Calculated properties

crystal & space group & system & functional & result & observed \\
\hline
Ti2WGe2 & P4/mbm & - & HSE06 & calculated band gap 0.00 eV & - \\
hexagonal delafossite YCuO2 & - & (11-20)-oriented surface, t_film = 5.3 Å & HSE06 & surface energy 1.12 J/m² & - \\
C12H20N2O5 & P-1 & - & r2SCAN+rVV10 & volume 7.8 Å³ per atom & - \\
V7Ir & I4/mmm & neutral Ir-on-vanadium antisite (Ir_V) (site 1 of 3), 32-atom host supercell, V-rich regime & PBEsol & formation energy 1.23 eV & - \\
SrAg5 & P6/mmm & at the lattice parameters of SrMg5 & PBEsol & density of states within about 0.2 eV of the Fermi level 0.408 states/eV per atom & - \\
matlockite-type lead bromide fluoride & - & - & DD-r2SCANH with spin-orbit coupling & excess of the least direct gap over the band gap by DD-r2SCANH 0.00 eV & - \\
Mo2WCo5Ni4 & Pmm2 & - & PBEsol & density 11.09 g/cm³; mean distance to the nearest neighbour 2.480 Å; lattice constant a 3.526 Å; lattice constant b 3.628 Å; lattice constant c 10.60 Å; mean distance from the Mo site to its 12 nearest neighbours 2.522 Å & - \\
HfNb3Mn8 & Cm & - & r2SCAN & states at the Fermi level 0.77 per eV per atom & - \\
Yb2CuGe4O12 & P-1 & - & r2SCAN+U & energy above hull 41 meV/atom; density 6.01 g/cm³; formation energy with spin-orbit coupling -2.265 eV/atom & - \\
Hg2Cr2O8·H2O & C2/c & - & r2SCAN+rVV10 & electron mass (along a) 1.4 m_e; electron mass (normal to the ab plane) 8.0 m_e; electron mass (along b) 15 m_e & - \\
LaIr4B4 & P42/n & Mössbauer hyperfine parameters of 193Ir & r2SCAN & isomer shift against Ir metal (Ir) 0.09 mm/s & - \\
CrO2 & Pnma & - & r2SCAN+U & volume 10.4 Å³ per atom & CrO2 (P42/mnm): volume = 9.50 Å³/atom (diffraction) \\
C3H4FeO5 & Pc & - & HSE06 & calculated band gap 2.93 eV & - \\
Cs2CdF4 & I4/mmm & - & r2SCAN & electron density of states mass 0.49 m_e; effective density of conduction states at 300 K 8.7e+18 per cm³; distance to the next conduction band 2.18 eV; hole mass 2.5 m_e; hole density of states mass 7.1 m_e; effective density of valence states at 300 K 4.7e+20 per cm³ & - \\
TiTaFeCo & F-43m & (110)-oriented surface, t_film = 8.4 Å & MACE-MPA-0 (machine-learned potential) & surface energy 2.09 J/m² & - \\
UB12H12 & P31c & - & r2SCAN & bulk over shear modulus 1.45; longitudinal sound speed 4.35 km/s; transverse sound speed 2.61 km/s; mean sound speed 2.88 km/s; Debye temperature 409 K; minimum lattice thermal conductivity 1.2 W/(m K) & - \\
lindgrenite (Cu3Mo2O8(OH)2) & - & - & r2SCAN+U & Curie temperature 4.8 K; mean field temperature 7.3 K; Curie Weiss temperature 0.057 K; magnon bandwidth 7.1 meV; spin wave stiffness 34 meV Å²; exchange stiffness 0.06 pJ/m & - \\
Cs2SnBr2F2 & Pnma & - & r2SCAN & net magnetic moment 0.00 μB per atom & - \\
AlInSbBi & Pmm2 & (010)-plane biaxial strain: -0.8% & r2SCAN & lattice constant a 4.511 Å; lattice constant b 4.602 Å; lattice constant c 6.420 Å; density 5.887 g/cm³; mean distance to the nearest neighbour 2.744 Å; shortest distance from Al to its first shell of neighbours 2.694 Å & - \\
LaY2Co4Pb2 & C2/m & - & TASK & net magnetic moment 0.47 μB per atom & - \\
In2TeS5 & P1 & - & r2SCAN+rVV10 & vibrational free energy (50 K) 33 meV/atom; vibrational free energy (100 K) 28 meV/atom; vibrational free energy (200 K) 6 meV/atom; vibrational free energy (298 K) -26 meV/atom; vibrational free energy (600 K) -165 meV/atom; vibrational free energy (1000 K) -409 meV/atom & - \\
Sc2AgGa2 & C2/m & - & r2SCAN & resistivity times mean free path along worst axis 36.9 ×10⁻¹⁶ Ω m² & - \\
Au (100)/monolayer BiOI & - & - & r2SCAN+rVV10 & unrelaxed work of separation 0.478 J/m²; spacing 3.085 Å; work function of the contact 5.206 eV; change of vacuum level on adding the sheet -0.753 eV & - \\
La7Co2In3 & Cmmm & - & r2SCAN & unscreened plasma energy of free electrons 2.61 eV; least unscreened plasma energy over polarisations 1.71 eV; lowest plasmon 10.93 eV; plasmonic quality −ε1/ε2 at 633 nm 0.12; sunlight absorbed by an opaque piece 40 %; daylight through a 10 nm film 25 % & - \\